r2SCAN + SOC predicts that n-type carriers in BaAgBiTe3 (space group P2_1/m, No. 11) (remark: The undoped crystal's own electrons and holes change the coefficient by 10 μV/K or more up to 10¹⁹ per cm³ at 600 K and up to 10²⁰ at 900 K, and the second set's often at heavier doping and lower temperature too. Those values hang on the gap, and on giving electrons and holes the same relaxation time. r2SCAN usually makes a gap too narrow. HSE06 gives these bands a gap of 0.54 eV) has a S at carrier concentration 1e+18 cm⁻³ and T = 600 K of -184 uV/K, a S at carrier concentration 1e+19 cm⁻³ and T = 600 K of -249 uV/K and a S at carrier concentration 1e+20 cm⁻³ and T = 600 K of -119 uV/K.
r2SCAN predicts that HfNiC (space group P-62m, No. 189) has a reflectance at a wavelength of 450 nm of 40 %, a reflectance at a wavelength of 550 nm of 46 %, a reflectance at a wavelength of 633 nm of 42 % and a reflectance at a wavelength of 650 nm of 43 %.
r2SCAN+D3(BJ) gives ordered Sr1.5Ca1.5Ga2As4 (space group C2, No. 5) a V/N of 25.2 Å³/atom.
As measured, CuCrO2 (R-3m) has a thermal conductivity of 5.5 W/(m K) (polycrystal, 300 K). Boltzmann equation in r2SCAN+U predicts that 3R-cuprous chromite (remark: without scattering by spins) has a ratio of maximum to minimum directional lattice thermal conductivity at 300 K from the Boltzmann transport equation with r2SCAN+U of 1.20, a r2SCAN+U BTE phonon thermal conductivity κph in the direction of poorest heat conduction at 300 K of 62.51 W/m·K and a r2SCAN+U direction-averaged lattice thermal conductivity κL at 300 K of 66.6 W/m·K.
r2SCAN predicts that Fe2Co2Al7 (space group C2/m) has a density of states at the Fermi level of 0.20 per eV per atom.
r2SCAN predicts that Sr2ZrRuO6 (space group Fm-3m, No. 225) has a C11 of 353 GPa, a C12 of 93.1 GPa and a C44 of 65.4 GPa.
r2SCAN+rVV10 and r2SCAN gives Rb2Ga2P2S9 (space group Pmn2_1, No. 31) an electron Fröhlich coupling constant of 4.65, a polaronic binding energy of a conduction electron of 96 meV, a hole Fröhlich coupling constant of 4.95, a binding energy of the hole polaron of 111 meV and an effective longitudinal optical phonon frequency of 20 meV.
the RPA on the spins' coupling (on r2SCAN+U's orbitals) gives Ni(N2H5)2(SO4)2 (space group P-1) (remark: too small to rank the orders) a RPA energy gain of ferromagnetic over antiparallel alignment of -1 meV per magnetic atom.
r2SCAN predicts that Ba4YSbO8 (space group Cmmm) has a theoretical bandgap energy of 3.64 eV.
r2SCAN predicts that LaGaSn (space group P3m1, No. 156) has a plasma frequency of 1.04 eV, an rms Fermi velocity ⟨v_F²⟩^(1/2) of 5.65 ×10⁵ m/s, a resistivity–mean free path product (ρλ) of 270 ×10⁻¹⁶ Ω m², a ħω_p,min of 0.85 eV, a maximum Drude plasma frequency of 1.12 eV and a best-axis ρλ of 237 ×10⁻¹⁶ Ω m².
r2SCAN, against HSE06's band edges predicts that interstitial C in δ′-SrSiO3 (space group P21/c) has a donor ionization energy of 3.01 eV, an acceptor transition level relative to the valence band maximum of 3.69 eV and a depth of the deepest CTL from the closest band edge of 3.01 eV.
r2SCAN+rVV10 gives the (010) surface of C4H12CaO10 (space group P-1) (ending in H over H and H) an outward shift δz of outer H atoms with respect to mid-slab of -0.07 Å.